Simulation summary

* rhombohedral chromium germanide Cr$_{7}$Ge (R$\bar{3}$m, no. 166): r²SCAN mean atomic volume 13.1 Å3/atom
* hexagonal ZnS: rev-vdW-DF2 mean atomic volume 19.8 Å3/atom [lab value: volume = 19.81 Å³/atom (diffraction)]